Computed values

DFT (r2SCAN) run on Mo₃Rh₆Pt (P2₁/m) finished: mean Bader charge (Mo) = 0.86 e, mean Bader charge (Rh) = -0.35 e, mean Bader charge (Pt) = -0.46 e
MACE-MPA-0 (machine-learned potential) run on PtNiCu₃Al₅ (P4mm) finished: bulk modulus = 144 GPa
HSE06+D3(BJ) run on TaNb₆VSe₄ (I4mm) finished: density of states within about 0.4 eV of the Fermi level = 0.407 states/eV per atom, highest zone-centre vibration of the computed cell = 295.6 cm⁻¹, energy of mixing from TaNb3Se2 and Nb3VSe2 in the P4mm structure = 13.27 meV/atom
DFT (r2SCAN) run on EuGa4 (I4/mmm) (remark: the magnetic order is undecided) finished: largest atomic moment = 6.86 μB, magnetisation = 0.80 T, size of the spin polarisation at Fermi level = 36 %, lead of parallel spins over the best other order = 0.0 meV per magnetic atom [experimental value: saturation moment per atom 1.4 μB (BaAl4-type tetragonal, single crystal, in a saturating field, 2 K, isothermal magnetisation)]
r2SCAN with HSE06 band edges run on Bi₂Si₃O₉ (P6₃/m), V(Bi) (remark: further charges may be stable) finished: zero phonon line (electron capture at charge -2) = 2.85 eV, relaxation energy (electron capture at charge -2) = 1.62 eV, mean phonon energy (electron capture at charge -2) = 69 meV, classical barrier to nonradiative capture (electron capture at charge -2) = 0.24 eV, emission peak if radiative (electron capture at charge -2) = 1.23 eV, emission width at 300 K (electron capture at charge -2) = 0.84 eV
HSE06+D3 run on magnetoplumbite (lead hexaferrite) (remark: D3 may have made this false) finished: net magnetic moment = 0.62 μB per atom [experimental value: saturation moment per atom 0.613 μB (magnetoplumbite, low temperature)]
DFT (r2SCAN) run on Fr₂AgGaF₆ (Fm3̄m) finished: electron density of states mass = 0.43 m_e, effective density of conduction states at 300 K = 7e+18 per cm³, distance to the next conduction band = 4.02 eV, hole mass = 3.0 m_e, hole density of states mass = 13 m_e, effective density of valence states at 300 K = 1.2e+21 per cm³
DFT (r2SCAN) run on MgVB₄ (P6/mmm) finished: log moment slope with log volume = 2.60, hydrostatic bulk modulus = 188 GPa
r2SCAN+rVV10 run on Tl3AsPo3 (R3m) finished: interband ε2 (0.5 eV) = 3.7, interband ε2 (0.75 eV) = 5.9, interband ε2 (1 eV) = 8.9, interband ε2 (1.25 eV) = 9.9, interband ε2 (1.5 eV) = 15, interband ε2 (2 eV) = 17
DFT (r2SCAN) run on Cr₄GeS₈ (F4̄3m) finished: shear modulus = 39.9 GPa, Young's modulus = 98.8 GPa, Poisson ratio = 0.24, density = 3.71 g/cm³, hydrostatic bulk modulus = 63.3 GPa, universal anisotropy index = 0.18
DFT (r2SCAN) run on Ba₅In₂Bi (I4/mcm), (112) facet, terminated by Ba over 2 Ba finished: work function = 2.27 eV
r2SCAN+U run on Ca2VO3 (Immm), at 600 K finished: frequency below which heat is carried in 100 nm grains (50%) = 144 cm-1, frequency below which heat is carried in 100 nm grains (90%) = 294 cm-1
DFT (r2SCAN) run on ZnBe2Te3 (Cmc21), (100) surface finished: surface energy = 0.34 J/m²
DFT (r2SCAN) run on Mn2Ni9Ge (P4/mmm) finished: absorption of a small sphere in water (400 to 700 nm) = 13 μm²/μm³, absorption of a small sphere in water (700 to 1350 nm) = 4.3 μm²/μm³
DFT (r2SCAN) run on Sr₃Au₂Zn₂P₄ (P3̄m1) finished: reflectance (450 nm) = 42 %, reflectance (550 nm) = 40 %, reflectance (633 nm) = 36 %, reflectance (650 nm) = 35 %
HISS run on Ti3TaMoAl (I4/mmm) finished: theoretical band gap = 0.00 eV
r2SCAN+rVV10 run on C40 vanadium disilicide (P6₄22) finished: formation energy = -0.49 eV per atom [experimental value: formation enthalpy -0.4222 eV/atom (hexagonal, 298 K)]
DFT (r2SCAN) run on Ca₂Pd₃Bi₂ (C2/m) finished: unscreened plasma energy of free electrons = 3.79 eV, least unscreened plasma energy over polarisations = 2.61 eV, lowest plasmon = 11.78 eV, plasmonic quality −ε1/ε2 at 633 nm = 0.02, sunlight absorbed by an opaque piece = 47 %, daylight through a 10 nm film = 35 %
DFT (r2SCAN) run on tetragonal lithium ytterbium fluoride finished: elastic constant (C16) = 12.6 GPa
DFT (r2SCAN) run on ZrReSi (P6̄2m) finished: plasma frequency = 2.25 eV, rms Fermi velocity = 3.70 ×10⁵ m/s, resistivity times mean free path = 37.8 ×10⁻¹⁶ Ω m², lowest plasma frequency = 1.74 eV, highest plasma frequency = 3.01 eV, resistivity times mean free path along best axis = 21.0 ×10⁻¹⁶ Ω m²
DFT (PBEsol) run on Ca₂CuO₂I (R3̄m) finished: elastic Debye temperature = 301.9 K
DFT (r2SCAN) run on ScFe₄In (F4̄3m) finished: absorption of a small sphere in water (400 to 700 nm) = 17 μm²/μm³, absorption of a small sphere in water (700 to 1350 nm) = 5.7 μm²/μm³
r2SCAN+SOC run on La₂MgCrO₆ (C2/m) finished: magnetic anisotropy constant = 0.014 MJ/m³
MACE-MPA-0 (machine-learned potential) run on HfNbCAl (P6₃mc) finished: bulk modulus = 154 GPa